Computed values

rhombohedral Ta₃V₃Sb₂ [R32]; r²SCAN; density of states at the Fermi energy: 0.39 per eV per atom
cubic Nb₆CoAl [Pm3̄]; r²SCAN; perceptual lightness L*: 84; a* coordinate in CIELAB color space: 3; colour coordinate b*: 2; chroma C*: 3
tetragonal PrCoGe₃ [I4mm]; r²SCAN; real part of the relative permittivity at 633 nm: 3.1; ε2 at 633 nm: 29
monoclinic Hg₂AsP₂Cl [C2/c]; r²SCAN; formation energy per atom: -0.3 eV/atom
P-4m2 AlInAs2(112) [zincblende (110)] on R-3 Ba2BiSbO6(11-20); r²SCAN+rVV10 with HSE06 band edges; valence band step from Ba₂BiSbO₆ to AlInAs₂: 0.96 eV
tetragonal VW₆Mo [P4/mmm]; r²SCAN; mean V Bader volume: 10.1 Å3; mean W Bader volume: 16.6 Å3; mean Mo Bader volume: 14.5 Å3
triclinic Sr₃MnN₄ [P1]; r²SCAN; volume dependence of the magnetic moment, ∂ln m/∂ln V: 0.48; bulk modulus of elasticity: 70.7 GPa
cubic CuBr (110) on top of cubic PbTiO₃ (110); r²SCAN+rVV10 with HSE06 band edges; valence band step from PbTiO₃ to CuBr: 1.39 eV; conduction band step from PbTiO₃ to CuBr: 0.871 eV
tetragonal V₂Zn₃ [I4/mmm]; r²SCAN; occupation n_3d per V atom: 4.2; EF-referenced center of mass of the occupied V 3d partial DOS: -1.45 eV; occupation n_3d per Zn atom: 10; EF-referenced center of mass of the occupied Zn 3d partial DOS: -7.48 eV
monoclinic Rb₂MnCr₂Se₆ [C2/m]; r²SCAN+rVV10; Mn quadrupolar coupling magnitude: 6.71 MHz; Mn NQR frequency ν_NQR (highest line): 2.00 MHz; electric field gradient Vzz at Cr: 0.89 ×10²¹ V/m²; ηQ(Cr): 0.04; Cr quadrupolar coupling magnitude: 3.22 MHz; Cr NQR frequency ν_NQR (highest line): 1.61 MHz
tetragonal MgRh₂Sn [P4/mmm]; r²SCAN; Rh 4d PDOS at EF (states/eV/Rh atom): 0.33; Sn 5s PDOS at EF (states/eV/Sn atom): 0.042; Sn 5p PDOS at EF (states/eV/Sn atom): 0.20
cubic Mg₆SiO₈ [Fm3̄m], holes; r²SCAN + SOC; peak thermoelectric power factor per relaxation time at room temperature: 32 ×10¹⁰ W/(m K² s); peak thermoelectric power factor per relaxation time at 600 K: 46 ×10¹⁰ W/(m K² s); peak thermoelectric power factor per relaxation time at 900 K: 48 ×10¹⁰ W/(m K² s)
tetragonal In₂SbTe [P4/mmm]; PET-OMAD-S (machine-learned potential); K0: 49 GPa
orthorhombic Y₄GaGe₃ [Pmm2]; r²SCAN; λe-ph: 0.31; share of the total EPC constant due to the three lowest-frequency phonon branches: 20 %; critical temperature for superconductivity: 0.00 K; Tc (anisotropic): 0.00 K; electronic heat capacity coefficient renormalised by electron-phonon coupling: 13 mJ/(K² mol of formula units); density of states at the Fermi level for both spins: 0.52 per eV per atom
trigonal MgInPuCl₆ [P3̄1c]; HSE06; computed Eg: 3.1 eV
Sr3Al2P4 [Pnnm]; r²SCAN+rVV10; lattice vibrational free energy at 50 K: 39 meV atom⁻¹; lattice vibrational free energy at 100 K: 37 meV atom⁻¹; lattice vibrational free energy at 200 K: 21 meV atom⁻¹; lattice vibrational free energy at 298 K: -4 meV atom⁻¹; lattice vibrational free energy at 600 K: -122 meV atom⁻¹; lattice vibrational free energy at 1000 K: -338 meV atom⁻¹
trigonal LiGaPaBr₆ [P3̄1c]; r²SCAN+rVV10; shortest Li–Br distance: 2.74 Å; shortest Pa–Br distance: 2.81 Å; shortest Ga–Br distance: 3.06 Å
tetragonal Zr₄CN [I4̄m2]; r²SCAN; formation energy per atom: -1.1 eV/atom
orthorhombic La₁₀NiSb₅ [Pmc2₁]; r²SCAN+rVV10; mean La Bader volume: 27.1 Å3; mean Ni Bader volume: 28.2 Å3; mean Sb Bader volume: 41.3 Å3
orthorhombic TaPt [Cmcm], (110) surface plane, 5.4 Å thick; PBEsol; N(E) within ~0.2 eV of EF: 1.038 states/eV per atom
CaScAsO [Pmma]; r²SCAN (remark: elastically unstable); density ρ: 3.54 g/cm^3
monoclinic Ac₂AgSbO₆ [C2/m]; HSE06; computed smallest valence-to-conduction band separation at the same k-point: 2.76 eV; computed Eg^SOC: 2.72 eV; computed lowest direct energy gap with spin–orbit effects: 2.75 eV
orthorhombic silicon monoselenide [Cmc2₁]; vdW-DF-cx; formation energy per atom: -0.3 eV/atom
MgCdSi2SbAs3 [P1]; PBEsol; K0: 60 GPa
monoclinic La₂AlGe₂ [C2/c]; r²SCAN; worst-axis resistivity scaling figure of merit ρ0 × λ: 50.8 ×10⁻¹⁶ Ω m²; current spin polarisation P: -21 %
tetragonal MgMnPdPt [I4̄m2]; r²SCAN; worst-axis resistivity scaling figure of merit ρ0 × λ: 24.6 ×10⁻¹⁶ Ω m²
m-zirconium dioxide; PBE0, Reuss's bound, as under hydrostatic pressure; K0: 200 GPa; vs observed: bulk modulus 187 GPa (single crystal, average of single-crystal elastic constants from Brillouin scattering)
orthorhombic HfFeB₄ [Pbam]; r²SCAN; formation energy per atom: -0.6 eV/atom
triclinic As₂Te₂S [P1̄]; r²SCAN+rVV10; stiffness matrix element C45: -3.5 GPa; stiffness matrix element C46: -2.4 GPa; stiffness matrix element C56: 0.3 GPa
hexagonal NaSiBO₄ [P6₃]; HSE06; computed smallest valence-to-conduction band separation at the same k-point: 7.47 eV; computed Eg^SOC: 7.47 eV
3C-SiC [F-43m], P on Si's site next to a vacancy of C; HSE06; binding energy Eb (positive if bound) for p-type limit, EF = Ev: -0.93 eV; binding energy Eb (positive if bound) for EF = Ev + Eg/2: -0.47 eV; binding energy Eb (positive if bound) for n-type limit, EF = Ec: 0.99 eV; binding energy Eb (positive if bound) for neutral pair from neutral constituents: 0.99 eV
tetragonal BaCa₂LaPd [P4/mmm]; r²SCAN; absorptive part of the interband relative permittivity at 3 eV: 4.7; absorptive part of the interband relative permittivity at 5 eV: 3.1